DFT results

r²SCAN run on PdCu2 (C2/m, #12) (remark: metallic, and in good metals electrons carry most of the heat) finished: bulk over shear modulus = 3.45, longitudinal sound speed = 4.81 km/s, transverse sound speed = 2.20 km/s, mean sound speed = 2.48 km/s, Debye temperature = 316 K, minimum lattice thermal conductivity = 0.94 W/(m K)
r²SCAN run on BaAlGe (P63/mmc, #194) finished: resistivity times mean free path along worst axis = 54.0 ×10⁻¹⁶ Ω m²
r²SCAN run on NiTa3S6 (P6322, #182), (0001)-oriented surface, top layer a half layer of Ni, then 3 S finished: work function = 4.8 eV
HSE06 + spin-orbit coupling run on MgZn2As2 (P-3m1, #164) finished: undoped conductivity over relaxation time (300 K) = 3.4e-05 ×10¹⁸ per Ω m s, undoped conductivity over relaxation time (600 K) = 0.030 ×10¹⁸ per Ω m s, undoped conductivity over relaxation time (900 K) = 0.37 ×10¹⁸ per Ω m s
DFT-LDA run on Zr4Mo4Al3Ga (Amm2, #38), -2.4% (001) biaxial strain finished: density of states within about 0.4 eV of the Fermi level = 0.555 states/eV per atom
r²SCAN run on Sc2Pd4GaAl (P4/mmm, #123) finished: states at the Fermi level = 0.47 per eV per atom
r²SCAN run on YMgIn2 (I-42m, #121) finished: energy of formation = -0.4 eV/atom
r²SCAN run on Zr4C2SbS (P-6m2, #187), (11-20)-oriented surface, d_slab = 5.1 Å finished: work function = 3.6 eV
r2SCAN+rVV10 run on C16H10CdN4O4S2 (P-1) finished: distance to the next valence band = 0.11 eV
r2SCAN + spin-orbit coupling run on Li2B6O9F2 (Cc), electrons finished: Seebeck coefficient at 900 K (doping 1e+18 per cm³) = -582 μV/K, Seebeck coefficient at 900 K (doping 1e+19 per cm³) = -385 μV/K, Seebeck coefficient at 900 K (doping 1e+20 per cm³) = -196 μV/K, Seebeck coefficient at 900 K (doping 1e+21 per cm³) = -39 μV/K
r2SCAN with the coupling to phonons run on Cu5CdSn2Te4Se4 (P-42m, #111) finished: Sommerfeld coefficient γ in r2SCAN = 13.36 mJ/(mol K²)
r²SCAN run on ε-Cu3Sb (Pmmn, #59), (011)-oriented surface, top layer Sb, then Cu finished: outer atoms move out from slab middle (Sb) = 0.09 Å
r²SCAN run on Ti2Pd3Pt (Cmmm) finished: interband ε2 (0.5 eV) = 48, interband ε2 (0.75 eV) = 34, interband ε2 (1 eV) = 36, interband ε2 (1.25 eV) = 36, interband ε2 (1.5 eV) = 32, interband ε2 (2 eV) = 27
r2SCAN+D3(BJ)-ATM run on InB3P2Sb2 (P3m1, #156) finished: density of states within about 0.2 eV of the Fermi level = 0.120 states/eV per atom
HSE run on Sr3NiIr2O9 (P-3m1, #164) finished: computed gap of one spin = 2.84 eV
HSE run on YCr(BO3)2 (R-3, #148) finished: computed band gap = 5.2 eV
HSE run on HgTe (F-43m), -1.5% biaxial strain in the (001) plane finished: volume = 35 Å³/atom; vs experimental value: unstrained HgTe (F-43m): volume 34.01 Å³/atom (diffraction)
HSE06 + spin-orbit coupling run on Na3AgS2 (Ibam, #72), p-type conduction finished: Seebeck coefficient at 300 K (doping 1e+18 per cm³) = 626 μV/K, Seebeck coefficient at 300 K (doping 1e+19 per cm³) = 429 μV/K, Seebeck coefficient at 300 K (doping 1e+20 per cm³) = 238 μV/K, Seebeck coefficient at 300 K (doping 1e+21 per cm³) = 86 μV/K
r2SCAN+rVV10 run on Cmcm V2B3(010) on P63/mmc Lu(0001) finished: work of separation = 3.73 J/m², shortest distance across = 2.70 Å, contact potential = 0.58 eV
r²SCAN run on PtAu2Sn3 (R-3c, #167) finished: elastic constant (C11) = 133 GPa, elastic constant (C12) = 93.8 GPa, elastic constant (C13) = 75.1 GPa, elastic constant (C33) = 175 GPa, elastic constant (C44) = 36.5 GPa, elastic constant (C14) = -0.2 GPa
r2SCAN+U run on La3VO5(OH)3 (P21/m, #11) finished: energy above hull = 0.0 meV/atom, density = 5.27 g/cm³
rVV10 run on Zr3SSe5 (P3m1, #156), ε_biax = +2% in the (0001) plane, all other strains zero (remark: without LO-TO splitting) finished: top optical phonon = 282 cm-1
r²SCAN run on SrAgGa2Si (Imm2, #44) finished: field gradient Vzz (Si) = -1.76 ×10²¹ V/m², field gradient's asymmetry (Si) = 0.08
r²SCAN run on Hf2VSi2 (P4/mbm, #127) finished: resistivity times mean free path along worst axis = 36.3 ×10⁻¹⁶ Ω m²